First-principles data

cobalt ruthenium fluoride (CoRuF$_{6}$) (space group No. 148) (P = 3 GPa) was studied in SevenNet-0 (machine-learned potential), where its lowest optical phonon at the zone centre (negative if imaginary) equals 118.2 cm⁻¹.
bismuth selenide (Bi$_{3}$Se$_{4}$) (space group No. 65) was studied in r²SCAN+rVV10, where its volume equals 29.9 Å³/atom. Measurements on Bi3Se4 (R-3m) find a volume of 29.67 Å³/atom (diffraction).